crystal	symmetry	case	functional	remark	volume [Å3/atom]	observed
Mn4Al11	P-1	-	DFT (r2SCAN)	-	14	volume 14.45 Å³/atom (diffraction)
alpha′-Ag3In	Pm-3m	-0.5% uniaxial strain along [111]	AM05	doubtful: the k-mesh, or the interpolation on it, may be too coarse	18	unstrained Ag3In (Pm-3m): volume 17.79 Å³/atom (diffraction)
Lu2MgZrS6	C2/m, #12	-	DFT (r2SCAN)	-	23	-
Cd2HgZnS4	R3m, #160	[1-100] axis strained uniaxially by +2%	DFT (PBEsol)	-	24	-
YRuZn	Pnma, #62	-	DFT (r2SCAN)	-	19	-
Cu2Te	Cmcm	-	r2SCAN+D4+SOC	-	19	-
Ca2LaNbO6	C2/m, #12	-	DFT (PBEsol)	-	14	-
Ra3AlN3	P2_1/c, #14	-	revTPSS	-	21	-
Ta2AuAg	Pmma, #51	-	PET-OMAD-S (machine-learned potential)	-	17	-
TlCdBr3	Pnma	-	r2SCAN+rVV10	-	29	volume 29.86 Å³/atom (diffraction)
MgBe3Te4	Pmn2_1, #31	-	r2SCAN+rVV10	-	25	-
Ba2ThUS6	P21/c	-	r2SCAN+rVV10	-	29	-